DFT results

| crystal | space group | system | experiment | theory | remark | result |
|---|---|---|---|---|---|---|
| Zn2PtO4 | #95 | at 300 kelvin | - | r2SCAN | - | phonon frequency at which cumulative κ_lat reaches 50% of the total 46 1/cm; phonon frequency at which cumulative κ_lat reaches 90% of the total 88 1/cm |
| Ba2Cu5Ga4 | #69 | - | - | r2SCAN | - | mean net atomic charge of Ba from Bader analysis 1.22 e; mean net atomic charge of Cu from Bader analysis -0.36 e; mean net atomic charge of Ga from Bader analysis -0.17 e |
| SrSi7P10 | #1 | point defect S_P, Wyck. 1a, frac. coords. 0.55 0.16 0.91 | - | HSE06 | - | transition level ε(0/1+) measured from the VBM 1.34 eV; transition level ε(0/1+) measured down from the CBM 0.02 eV |
| Ba3NiC6 | #176 | - | - | r2SCAN | - | bulk modulus 47 GPa |
| Re5Fe | #65 | - | - | r2SCAN | - | formation enthalpy 0.1 eV per atom |
| Ni4ScIn6SnO16 | P2/m | double counting: following, bands: r2scan, kelvin: 600, wavelength: 5000 | - | r2SCAN+DMFT at 600 K with no U on the anions, paramagnetic | - | lowest plasmon energy (DMFT, best-conducting or mean polarization) 1.10 eV |
| ScAsTe | #129 | - | - | r2SCAN | - | zz component of the Sc electric-field-gradient tensor in its principal axis system 0.76 ×10²¹ V/m²; EFG asymmetry parameter η at the Sc site 0.00; magnitude of the Sc quadrupole coupling constant 4.04 MHz; position of the highest-frequency peak in the scandium NQR spectrum 0.865 MHz; zz component of the As electric-field-gradient tensor in its principal axis system -26.2 ×10²¹ V/m²; EFG asymmetry parameter η at the As site 0.00 |
| zincochromite (zinc chromite) | - | - | bulk modulus = 183.1 GPa (spinel) | r2SCAN | - | bulk modulus 200 GPa |
| VS3 | #11 | - | - | r2SCAN+rVV10 | - | rigid-layer exfoliation energy 24.8 meV/Å²; interlayer distance in the bulk crystal 8.82 Å; closest interlayer contact distance 3.33 Å |
| film of copper (111) (Fm-3m) on sodium peroxide (10-10) (P-62m), coincidence cell 2 | - | - | - | r2SCAN+rVV10 | this method failed a lab check: work of separation | ideal work of separation 1.06 J m-2 |
| TbMoO4Cl | #12 | - | - | r2SCAN shifted to the HSE06 gap | - | n(0) 1.95; ion-clamped dielectric constant 3.81; refractive index n (λ = 589 nm) 2.00; birefringence Δn at long wavelengths 0.122; birefringence at 589 nm 0.134; Abbe number 28 |
| (010) In2WO4 surface | #19 | - | - | r2SCAN+rVV10 | perhaps lowered by a distortion | surface energy σ 0.4 J m-2 |
| nabimusaite (KCa12Si4O18(SO4)2F) | - | at 300 kelvin | - | r2SCAN | - | median mean free path of heat-carrying phonons 16 nm; median group velocity of heat-carrying phonons 3.3 km/s; median lifetime of heat-carrying phonons 4.8 ps |
| rubidium iron molybdate | #164 | - | - | HSE06 | - | calculated smallest direct gap 3.89 eV |
| BaRhN | #131 | - | - | r2SCAN | - | absorption cross section per unit volume of a small sphere in water from 400 to 700 nm 28 μm²/μm³; absorption cross section per unit volume of a small sphere in water from 700 to 1350 nm 6.9 μm²/μm³ |
| Sb2S7 | #2 | - | - | PBE0 | - | calculated band gap Eg 2.7 eV |
| Zr2Ni3Ga | #194 | - | - | r2SCAN | - | width of the hyperbolic frequency range 0.00 eV; mean imaginary dielectric constant ε₂ due to interband transitions at wavelengths of 800 to 2500 nm 54 |
| As4O2SeS3 | #8 | - | - | r2SCAN+D3(BJ) | - | me* 0.46 m0 |
| Cs2NaMoCl6 double perovskite | - | - | - | r2SCAN+U+rVV10 | - | NN Mo–Cl separation 2.47 Å; NN Na–Cl separation 2.72 Å; NN Cs–Cl separation 3.67 Å |
| ordered NbSe0.5S1.5 | #156 | - | - | r2SCAN+rVV10 | - | interband imaginary permittivity ε″ at 3 eV 12; interband imaginary permittivity ε″ at 5 eV 11 |
| (10-11) Ba3MgPtO6 surface | #167 | terminated by Ba over O, from the bulk band edges | - | HSE06 | - | conduction band minimum below the vacuum level 0.1 eV |
| ZnIn2SnO6 | #146 | - | - | DD-r2SCANH with spin-orbit coupling | - | calculated band gap Eg 3.9 eV |
| Cs2NaRhCl6 | #225 | - | - | HSE06 | - | calculated band gap Eg 2.9 eV |
| Fe2RuIr6 | #2 | - | - | r2SCAN | - | bulk modulus 305 GPa |
| La4MgRh | #216 | - | - | r2SCAN | - | elastic stiffness C11 61.2 GPa; elastic stiffness C12 34.2 GPa; elastic stiffness C44 19.8 GPa |
| K2Ba(NO2)4 | #12 | - | - | r2SCAN | - | hull distance 69 meV per atom; atomization energy per atom 4.12 eV per atom; density ρ 2.92 g/cm³ |
| ZnAl3 | #221 | spin-orbit: if heavy | - | r2SCAN with the coupling to phonons | - | Sommerfeld coefficient γ (r2SCAN, SOC-corrected where applicable) 4.93 mJ/(mol K²) |
| Er2Ni21B6 | #225 | - | - | r2SCAN | - | net magnetic moment excluding 4f moments 1 μB per formula unit; magnetisation excluding the 4f contribution 0.040 T; percent spin polarization at the Fermi level excluding 4f moments -12 |
| ErSCl | #59 | two-dimensional structure, 2 ML | - | HSE06+D3(BJ) | - | net magnetic moment μ 1.0 μB/atom |
| skippenite (Bi2TeSe2) | #166 | - | - | r2SCAN+D4 | - | interlayer sliding barrier 2.45 meV/Å²; energy barrier for interlayer sliding at the more resistant gap if two exist 2.45 meV/Å² |
| Ho3Ru4Si12 | Cmce | - | - | r2SCAN | - | (ρλ)_max (worst transport axis) 50.9 ×10⁻¹⁶ Ω m² |
| HfCuCd | #129 | - | - | optPBE-vdW | - | formation enthalpy 0.2 eV per atom |